DFT results

Q: What does DFT (r2SCAN) give for Mg4SnBiN (space group Cmcm)?
A: The minimum magnesium–nitrogen bond distance d_min is 2.13 Å, the minimum magnesium–tin bond distance d_min is 2.93 Å and the minimum magnesium–bismuth bond distance d_min is 3.02 Å.

Task: estimate the r²SCAN+rVV10 result for orthorhombic In3AlGeSiAs4 (space group Pmn21, orthorhombic).
Answer: formation energy from the elements -0.31 eV/atom

Task: estimate the DFT (r2SCAN) result for monoclinic potassium cobalt manganese sulfide KCoMnS3 (space group P21/m, monoclinic).
Answer: number of electrons in occupied 3p states per K atom 6.0, potassium 3p band centre (filled states only, valence band top at zero) -14.35 eV, number of electrons in occupied 3d states per Co atom 7.5, cobalt 3d band centre (filled states only, valence band top at zero) -2.61 eV, number of electrons in occupied 3d states per Mn atom 5.3 and manganese 3d band centre (filled states only, valence band top at zero) -3.49 eV

Q: What does DFT (r2SCAN) give for gamma-eucryptite (LiAlSiO4) (space group Pc, monoclinic) (at 300 kelvin)?
A: The upper cut-off frequency enclosing 50% of the integrated spectral thermal conductivity κ(ω) for 100 nm grains is 87 cm⁻¹ and the upper cut-off frequency enclosing 90% of the integrated spectral thermal conductivity κ(ω) for 100 nm grains is 235 cm⁻¹.

Q: What does DFT (r2SCAN) give for orthorhombic Ba(OCN)I (space group Pnma, orthorhombic)?
A: The ion-clamped dielectric constant is 3.28, the lattice contribution to the static dielectric constant is 4.21, the index of refraction is 1.81, the birefringence is 0.119, the electronic zero-frequency reflectivity R(0) is 0.083 and the optical polarizability is 12.3 Å³ per formula unit.

Q: What does r²SCAN+U give for trigonal lithium bismuth manganese fluoride LiBiMnF6 (space group P-31c, trigonal)?
A: The net spin moment is 0.00 μB per atom.

Task: estimate the r²SCAN+U result for triclinic lithium neptunium vanadium oxide LiNpVO6 (space group P-1, triclinic).
Answer: magnitude of the Np spin magnetic moment with spin-orbit coupling 0.74 μB and total spin magnetic moment with spin-orbit coupling 0.93 μB per formula unit

Q: What does DFT (r2SCAN) give for ErYMgS4 (space group Imma)?
A: The hole effective mass along the a axis is 1.1 m_e, the hole effective mass along [001] is 1.3 m_e and the hole eff. mass (b direction) is 1.4 m_e.

Q: What does r²SCAN+rVV10 give for glassy (ZnO)0.515(GeO2)0.247(WO3)0.206(Ga2O3)0.031 (remark: a learned potential made the glass)?
A: The mass density is 5.520 g cm⁻³, the Young's modulus E is 65.1 GPa, the average number of nearest neighbors per cation is 4.46, the bond length (mean) is 1.895 Å and the formation energy per atom (E_form) is -1.86 eV/atom.

Q: What does hybrid DFT (HSE06) give for a defect pair of interstitial fluorine and substitutional sulfur on the nitrogen site in wurtzite gallium nitride (space group P63mc, hexagonal)?
A: The metastable (0/+) defect level above the top of the valence band is 0.01 eV and the metastable (0/+) defect level below the bottom of the conduction band is 3.18 eV.

Task: estimate the DFT (r2SCAN) result for trigonal magnesium phosphide (space group P-3m1, trigonal).
Answer: average volume per atom 19.4 A^3/atom
As measured, Mg3P2 (Pn-3m) has a volume of 20.75 Å³/atom (diffraction).

Q: What does hybrid DFT (HSE06) give for monoclinic Ag2ZnSiS4 (space group Pc, monoclinic)?
A: The calculated band gap Eg is 2.96 eV.
As measured, Ag2ZnSiS4 (Pc) has an optical gap of 3.28 eV (at an unstated temperature, by diffuse reflectance spectroscopy).

Task: estimate the r²SCAN with spin–orbit coupling result for Na5At4Cl (space group I4/mmm).
Answer: spin splitting of the valence band 0.00 meV, k-linear spin-splitting coefficient of the valence band 0.00 eV Å, conduction-band spin splitting 0.00 meV and spin-splitting coefficient α for conduction electrons 0.00 eV Å

Q: What does DFT (r2SCAN) give for the (111) facet of tetragonal intermetallic ScMnPt2 (space group P4/mmm, tetragonal)?
A: The workfunction is 4.23 eV.

Task: estimate the vdW-DF-cx result for the (001) facet of tetragonal tantalum selenide Ta2Se (space group P4/nmm, tetragonal).
Answer: surface energy σ 0.28 J/m^2

Q: What does r²SCAN+rVV10 give for glassy (TiO2)0.29(TeO2)0.71 (remark: a learned potential made the glass)?
A: The harmonic specific heat at 100 K is 0.192 kJ/(kg K), the harmonic specific heat at 150 K is 0.276 kJ/(kg K), the harmonic specific heat at 200 K is 0.339 kJ/(kg K), the harmonic specific heat at 250 K is 0.386 kJ/(kg K), the harmonic specific heat at room temperature is 0.421 kJ/(kg K) and the harmonic specific heat at 400 K is 0.466 kJ/(kg K).

Task: estimate the r²SCAN+rVV10 result for trigonal cadmium tantalum oxide Cd3Ta6O11 (space group P-3m1, trigonal).
Answer: ρ 10.35 g cm⁻³, formation energy with respect to competing phases 231 meV per atom and energy of cohesion 6.46 eV/atom

Task: estimate the rev-vdW-DF2 result for Sr10N4SeS3 (space group P1) (-3% biaxial strain in the (010) plane, other dimensions held).
Answer: calculated band gap Eg 0.81 eV

Task: estimate the r²SCAN+rVV10 result for Cs2LiPuAt6 (space group Fm-3m).
Answer: average volume per atom 46.5 A^3/atom

Q: What does r²SCAN+rVV10 give for MgSb4Se7 (space group C2/m)?
A: The EFG Vzz (Mg) is -1.15 ×10²¹ V/m², the magnesium electric field gradient (EFG) asymmetry parameter is 0.07, the Mg quadrupolar coupling constant CQ (absolute value) is 5.55 MHz and the max. NQR freq. (Mg) is 1.66 MHz.

Task: estimate the hybrid DFT (HSE06) result for LiSnCl3 (space group R3c).
Answer: calculated minimum direct band gap 4.66 eV, calculated electronic band gap Eg with SOC included 4.54 eV and calculated direct band gap with SOC 4.61 eV

Q: What does SevenNet-0 (machine-learned potential) give for rhombohedral CuGePO (space group R3m, rhombohedral)?
A: The wavenumber of the lowest-lying optical phonon at the Brillouin zone centre (negative if imaginary) is 52.26 cm⁻¹.

Task: estimate the r²SCAN+U result for monoclinic dysprosium oxymolybdate (space group C2/c, monoclinic).
Answer: shear modulus of elasticity 59 GPa and elastic modulus 154 GPa

Task: estimate the DFT (r2SCAN) result for cubic intermetallic Y4IrAl12 (space group Im-3m, cubic).
Answer: Drude plasma energy ħΩ_p 3.54 eV, Fermi velocity vF (rms) 6.19 ×10⁵ m/s and product of electrical resistivity ρ and carrier mean free path λ 25.3 ×10⁻¹⁶ Ω m²

Task: estimate the HSE06 with spin–orbit coupling result for holes in MgSnAsP (space group I212121).
Answer: largest ratio of power factor to scattering time at room temperature 11 ×10¹⁰ W/(m K² s), largest ratio of power factor to scattering time at 600 K 37 ×10¹⁰ W/(m K² s) and largest ratio of power factor to scattering time at 900 K 64 ×10¹⁰ W/(m K² s)

Task: estimate the hybrid DFT (HSE06) result for a defect pair of a cadmium monovacancy and substitutional silver on the cadmium site in cubic cadmium telluride (remark: Ag_Cd–v_Cd can rearrange into a lower defect).
Answer: pairing energy (Fermi level at the valence band maximum, positive = bound) 0.34 eV, pairing energy (Fermi level in the middle of the gap, positive = bound) -0.11 eV and pairing energy (neutral defects, positive = bound) 0.34 eV

Q: What does r²SCAN+rVV10 give for Ni(001) deposited on Ta-terminated ε-TaN-structured TaN(0001)?
A: The reversible work per unit area to separate the interface into two free surfaces is 5.65 J/m^2, the adhesion work (no more than twice the surface energy of the metal) is 5.65 J/m^2, the contact angle (CA) is 20.1 degrees and the vertical distance across the interface is 1.82 Å.

Task: estimate the PET-OMat-S (machine-learned potential) result for Ca2Mn4PbGe3 (space group Amm2).
Answer: average volume per atom 19.0 A^3/atom

Task: estimate the DFT (r2SCAN) result for orthorhombic holmium zirconium sulfide Ho2ZrS5 (space group Pnma, orthorhombic).
Answer: B0 93 GPa

Task: estimate the DFT (r2SCAN) result for tetragonal terbium iron silicide TbFe2Si2 (space group I4/mmm, tetragonal).
Answer: reflectance at 450 nm 39 %, reflectance at 550 nm 45 %, reflectance at 633 nm 46 % and reflectance at 650 nm 47 %

Q: What does DFT (r2SCAN) give for a dilute Si solute in Cu3Al (space group Pmmn) (remark: it replaces Al)?
A: The solution energy referenced to the solute chemical potential at saturation is 0.11 eV and the solute-induced volume change is -1.8 Å³ per solute atom.

Q: What does hybrid DFT (HSE06) give for tetragonal intermetallic Zr2AgNi3In2 (space group P-4m2, tetragonal) (ε_[001] = +3%, uniaxial)?
A: The calculated band gap Eg is 0.00 eV.